Calculated properties

Q: What does MS2 give for Pb3BiV3O12 (lead bismuth vanadium oxide) [Cc]?
A: The heat of formation is -1.94 eV/atom.

Q: What does LC-ωPBE give for FeSbO4 [C2]?
A: The total magnetic moment per atom is 0.00 μB per atom.

Q: What does DFT-r2SCAN give for ZnBiP (zinc bismuth phosphide) [I212121]?
A: The DOS near E_F (about ±0.2 eV) is 0.023 states/eV per atom.

Q: What does r²SCAN shifted to the HSE06 gap give for Ca6Sn2Ge (calcium tin germanide) [P-62m]?
A: The long-wavelength limit of the optical refractive index n_∞ is 4.43, the ε_∞ is 19.6, the optical constant n at 589 nm is 4.23, the zero-frequency electronic birefringence Δn(0) is 1.467, the Δn(589 nm) is 0.270 and the direct absorption edge (α = 1 μm⁻¹) is 0.34 eV.

Task: estimate the r²SCAN+D3(BJ) result for Ga4TeSeS2 [R3m].
Answer: average volume per atom 24.4 Å³ per atom

Q: What does r²SCAN shifted to the HSE06 gap give for ErWO4Br [P-1] (remark: 4f levels left out)?
A: The direct absorption edge (α = 1 μm⁻¹) is 4.59 eV, the calculated offset of the absorption onset above the band gap is 0.89 eV, the direct absorption edge (α = 10 μm⁻¹) is 5.14 eV, the optical absorption coefficient for vertical transitions at a wavelength of 589 nm is 0.00 per μm and the η_max of an ideal 0.5 μm thick solar cell (direct transitions only) is 0.0 %.

Q: What does r²SCAN+rVV10 give for Ta(110)/1L MoSe2?
A: The rigid work of separation is 1.81 J/m2, the out-of-plane spacing between the 2D layer and the electrode is 2.36 Å, the WF of the contact is 4.89 eV and the vacuum level shift on adding the 2D layer is -0.329 eV.

Task: estimate the DFT-r2SCAN result for intermetallic MgTiPd2 [Fm-3m].
Answer: mass per unit volume 7.57 g/cm3, ΔE vs. competing phases 28 meV atom⁻¹, cohesive energy 4.26 eV/atom and density of states at the Fermi level 0.75 per eV per atom

Task: estimate the DFT-r2SCAN result for intermetallic Mn2Pd8Sn [C2/m].
Answer: logarithmic volume derivative of the magnetic moment 0.33 and bulk modulus (K) 159 GPa

Task: estimate the r²SCAN+rVV10 result for TiO(NO3)2 [P21/c].
Answer: average volume per atom 13.1 Å³ per atom

Task: estimate the DFT-r2SCAN result for intermetallic ScZn5 [C2/m].
Answer: 450 nm reflectance 54 %, 550 nm reflectance 55 %, 633 nm reflectance 57 % and 650 nm reflectance 58 %

Q: What does r²SCAN+U give for Fe3Te3O9(TeO3) [P21/c]?
A: The shortest Te–O bond length is 1.86 Å and the shortest Fe–O bond length is 1.95 Å.

Experiment gives VRh (P4/mmm) a volume of 13.58 Å³/atom (diffraction).
Q: What does MS2 give for intermetallic VRh [Pm-3m]?
A: The average volume per atom is 14.0 Å³ per atom.

Task: estimate the DFT-r2SCAN result for HfNbNi2Si4 [P4mm].
Answer: average atomic basin volume of hafnium from Bader analysis 13.4 Å3, average atomic basin volume of niobium from Bader analysis 13.9 Å3, average atomic basin volume of nickel from Bader analysis 11.9 Å3 and average atomic basin volume of silicon from Bader analysis 15.7 Å3

Task: estimate the DFT-r2SCAN result for intermetallic MgNbIrCu [F-43m].
Answer: volume-normalised absorption cross-section of a small spherical particle in water over 400–700 nm 12 μm²/μm³ and volume-normalised absorption cross-section of a small spherical particle in water over 700–1350 nm 3.8 μm²/μm³

Q: What does DFT-r2SCAN give for intermetallic La2AgZn [P4/mmm]?
A: The total magnetic moment per atom is 0.08 μB per atom.

Task: estimate the SevenNet-0 (machine-learned potential) result for Ba3AlO [Pm-3m] (remark: without LO-TO splitting).
Answer: maximum zone-center phonon frequency (no LO-TO splitting) 176 cm⁻¹

Q: What does DFT-r2SCAN give for GeSiO4 [Cmmm] (6 GPa)?
A: The minimum optical phonon frequency ω_min at the Γ point (imaginary modes negative) is 187.7 cm⁻¹, the average lattice thermal conductivity at 300 K is 64.70 W/m·K and the mean κ_lat of the monoisotopic crystal at T = 300 K is 68.49 W/m·K.

Task: estimate the r²SCAN+U+rVV10 result for K2VI4Br2 [C2/m].
Answer: V NQCC (absolute value) 5.63 MHz, highest V NQR frequency 1.21 MHz, iodine electric field gradient (V_zz) 36.0 ×10²¹ V/m², EFG asymmetry parameter η at the I site 0.04, I NQCC (absolute value) 599 MHz and highest I NQR frequency 180 MHz

Q: What does DFT-r2SCAN give for ScPd7Ge2 (scandium palladium germanide) [I4/mmm]?
A: The bare Drude plasma energy is 3.97 eV, the lowest of the three principal unscreened plasma energies is 3.85 eV, the solar energy absorption of an opaque layer is 43 %, the fraction of daylight transmitted by a 10-nm-thick film is 17 %, the width of the energy range where the principal components of Re ε differ in sign is 0.00 eV and the average interband contribution to Im(ε) in the 800–2500 nm range is 28.

Task: estimate the r²SCAN+rVV10 and r²SCAN result for Ag2HgI4 (silver mercury iodide) [I-4] (remark: signs depend on the cell's orientation).
Answer: d14 coefficient 44.4 pC/N, d15 coefficient 5.8 pC/N, d31 coefficient 0.4 pC/N and d36 coefficient 34.3 pC/N

Q: What does DFT-r2SCAN give for intermetallic Fe3Ni(40-41) surface [R-3m]?
A: The surface formation energy is 2.58 J/m2.

Task: estimate the PBEsol+DMFT at 600 K with a fixed double counting, paramagnetic result for MgCu2-type YNi2 (double counting: fixed, bands: pbesol, kelvin: 600).
Answer: paramagnetic DMFT band gap 0.0 eV, DMFT mass renormalization 1.22, γ_DMFT per f.u. 3.1 mJ/(mol K²), largest screened local moment along one axis from paramagnetic DMFT 0.04 μ_B and largest equal-time local moment ⟨m_z²⟩^(1/2) from dynamical mean-field theory (DMFT) 1.02 μ_B

Q: What does BEEF-vdW give for Pb3Bi(PO4)3 [Cc]?
A: The calculated direct band gap is 3.80 eV.

Task: estimate the DFT-r2SCAN result for intermetallic MgPd9In2 [P4/mmm].
Answer: Pd 4d PDOS at E_F (states/eV/Pd atom) 0.90, In 5s PDOS at E_F (states/eV/In atom) 0.24 and In 5p PDOS at E_F (states/eV/In atom) 0.18

Q: What does DFT-r2SCAN give for intermetallic Y2Pd3Pt3 [Pmmm]?
A: The (ρλ)_max (worst transport axis) is 15.1 ×10⁻¹⁶ Ω m².

Q: What does DFT-r2SCAN give for a (010)-oriented surface of SrTa2O6 (strontium tantalum oxide) [C2/m] (3.9 Å thick film)?
A: The surface formation energy is 0.86 J/m2.

Task: estimate the DFT-r2SCAN result for intermetallic CoAg3Al6 [P3m1].
Answer: shortest Co–Al bond length 2.36 Å and shortest Ag–Al bond length 2.53 Å

Task: estimate the SevenNet-l3i5 (machine-learned potential) result for intermetallic Rh7Au2 [P-31m] (remark: without LO-TO splitting).
Answer: maximum zone-center phonon frequency (no LO-TO splitting) 200 cm⁻¹

Task: estimate the r²SCAN with HSE06 band edges result for an aluminum vacancy defect (Vac_Al) in defect chalcopyrite ZnAl2Se4 (Wyckoff site 2b, x = 0, y = 0, z = 0.5, growth conditions minimizing the defect formation energy).
Answer: formation energy (charge +1, Fermi level at VBM) 1.82 eV, formation energy (charge -2, Fermi level at VBM) 5.40 eV and formation energy (charge -3, Fermi level at VBM) 7.71 eV

Task: estimate the DFT-PBEsol result for Sr2HfTiO6 (strontium hafnium titanium oxide) [Fm-3m] (10 GPa).
Answer: electron effective mass 0.56 mₑ

Q: What does r²SCANh give for Cu2ZnSiTeSe3 [P1]?
A: The average volume per atom is 22.4 Å³ per atom.